1. NbTa5C6 [P-3m1]: PET-OMat-S (machine-learned potential) min. optical phonon freq. at Γ (imag. as negative) 70.60 cm-1
2. 2H-SnS₂ [P3̄m1, #164]: rev-vdW-DF2 min. optical phonon freq. at Γ (imag. as negative) 196.4 cm-1, direction-averaged lattice contribution to the thermal conductivity at 300 K 9.421 W/m·K, 300 K lattice thermal conductivity (LTC) transverse to the c axis 12.98 W/m·K, c-axis κ_lat at 300 K 2.306 W/m·K, direction-averaged lattice contribution to the thermal conductivity at 300 K with every element isotopically pure 9.604 W/m·K; vs measured: SnS2 (P-3m1): thermal conductivity = 3.45 W/(m K) (nanostructure, 16 nm, in the basal plane, 295 K, microfabricated thermoelectric measurement platform)
3. η-Sn₄Au [Ccce, #68], uniaxially strained by +1.5% along [100]: MACE-MPA-0 (machine-learned potential) min. optical phonon freq. at Γ (imag. as negative) 12.62 cm-1
4. tetragonal ordered ZnSe₀.₅Te₀.₅ [P4/mmm, #123]: vdW-DF2 min. optical phonon freq. at Γ (imag. as negative) -94.54 cm-1
5. tetragonal ordered TaGe₀.₅Si₁.₅ [P4/nmm, #129]: PET-OMAD-S (machine-learned potential) min. optical phonon freq. at Γ (imag. as negative) 110.3 cm-1
6. orthorhombic Ti₂VSn intermetallic [Ama2, #40]: DFT (PBEsol) min. optical phonon freq. at Γ (imag. as negative) 75.10 cm-1
7. trigonal ordered Ga₀.₅Al₁.₅NAs [P3m1, #156]: PET-OMAD-S (machine-learned potential) min. optical phonon freq. at Γ (imag. as negative) 44.20 cm-1
8. Sc2Ru3Ir [R-3m]: hybrid DFT (HSE06) min. optical phonon freq. at Γ (imag. as negative) -35.11 cm-1
9. tetragonal ZrV₂N (zirconium vanadium nitride) [P4/nmm, #129]: hybrid DFT (HSE06) min. optical phonon freq. at Γ (imag. as negative) -99.41 cm-1
10. hexagonal NiSi (nickel silicide) [P6₃/mmc, #194]: hybrid DFT (HSE06) min. optical phonon freq. at Γ (imag. as negative) 181.2 cm-1
11. rhombohedral Al₂HfN₂ (aluminum hafnium nitride) [R3̄m, #166]: r²SCAN+D3(BJ) min. optical phonon freq. at Γ (imag. as negative) 187.2 cm-1
12. tetragonal WPd₂Ag intermetallic [P4/mmm, #123], +1.5% (001) biaxial strain, out-of-plane dimension fixed: hybrid DFT (HSE06) min. optical phonon freq. at Γ (imag. as negative) 84.17 cm-1
13. hexagonal LaNi₂Al₃ intermetallic [P6/mmm, #191]: PET-OMAD-S (machine-learned potential) min. optical phonon freq. at Γ (imag. as negative) 100.9 cm-1
14. cubic NbCo₂Cu intermetallic [Fm3̄m, #225], under biaxial strain of +1.5% in the (001) plane: DFT (PBEsol) min. optical phonon freq. at Γ (imag. as negative) 202.6 cm-1
15. cubic PdCu₄Sb (palladium copper antimonide) [F4̄3m, #216], P = 4 GPa: DFT (PBEsol) min. optical phonon freq. at Γ (imag. as negative) 41.99 cm-1
16. cubic AgPdP (silver palladium phosphide) [F4̄3m, #216]: MACE-MPA-0 (machine-learned potential) min. optical phonon freq. at Γ (imag. as negative) 99.35 cm-1